Simulation summary

With r2SCAN meta-GGA, we obtain for Au1 La2 Pt4 Sn3 (P-4m2) an Im ε$_{inter}$ at ħω = 3 eV of 10 and an Im ε$_{inter}$ at ħω = 5 eV of 7.4. Calculations on monolayer MoTe$_2$ in contact with Mg(10-10) with r²SCAN+rVV10 yield an ideal work of separation (unrelaxed) of 0.517 J m-2, an interlayer distance of 2.879 Å and a work function Φ of the contact of 3.795 eV. With r²SCAN with HSE06 band edges, we obtain for Fe on Mg's site in MgSiAsP (I212121) an unpaired-spin count for q = +1 of 5, an unpaired-spin count for q = 0 of 4 and an unpaired-spin count for q = -1 of 3. With r²SCAN shifted to the HSE06 gap, we obtain for Cs1 Gd1 H8 N4 (Cc) a refractive index at 589 nm in a direction 42° from the a axis of 1.68, an index of refraction at 589 nm for light polarized 19° from the c-axis of 1.71 and a RI at 589 nm (along b) of 1.72. Calculations on Fr3CrF6 (Fm-3m) with r²SCAN+U yield a splitting between the top valence band and the next same-spin band of 0.00 eV and a splitting between the highest spin-up and highest spin-down valence states of 2.32 eV. With r²SCAN+rVV10 shifted to the HSE06 gap, we obtain for Rb2CdCl2F2 (I4/mmm) a n$_o$(589 nm) of 1.61 and a refractive index along the c axis at 589 nm of 1.67. Calculations on a $\mathrm{Si_{Al}}$-$\mathrm{B_{Al}}$ pair in wurtzite aluminum nitride (P6$_3$mc) with r2SCAN meta-GGA yield a (+2/+1) level relative to the valence band maximum of -0.33 eV, a (+1/0) level relative to the valence band maximum of 4.32 eV and a (0/-1) level relative to the valence band maximum of 4.63 eV. With HSE06 hybrid DFT, we obtain for the point defect $\mathrm{K_{i}}$ in C1 F1 K3 O3 (R-3c) (remark: further charges may be stable) a (+1/0) level relative to the valence band maximum of 5.25 eV and a (+1/0) level's depth below the conduction band minimum of 0.62 eV. Calculations on the point defect $\mathrm{Va_{O}}^{×}$ in rhombohedral perovskite lanthanum aluminate (O-rich) with r2SCAN meta-GGA yield an unrelaxed defect formation energy of 6.75 eV and a total moment difference (final − initial) of 0.0 μB. Calculations on Cs3NaAg2H6 (P-3m1) with r2SCAN meta-GGA yield an average Bader volume of Cs of 40.7 Å^3, an average Bader volume of Na of 11.3 Å^3, an average Bader volume of Ag of 31.6 Å^3 and an average Bader volume of H of 14.0 Å^3. Calculations on Bi1 Pd1 Sr1 (P-6m2) with r²SCAN+rVV10 yield an Im ε$_{inter}$ at ħω = 0.5 eV of 6.2, an Im ε$_{inter}$ at ħω = 0.75 eV of 22, an Im ε$_{inter}$ at ħω = 1 eV of 13, an Im ε$_{inter}$ at ħω = 1.25 eV of 1.6, an Im ε$_{inter}$ at ħω = 1.5 eV of 0.38 and an Im ε$_{inter}$ at ħω = 2 eV of 3.4. Experiment gives FeO (Fm-3m) an ordered moment of 4.03 μB (for Fe, for the composition Fe₀.₉₉O, at 8 K, by neutron diffraction, on a powder). With revTPSS, we obtain for FeO (Fm-3m) a m$_{spin}$(Fe) of 3.35 μB.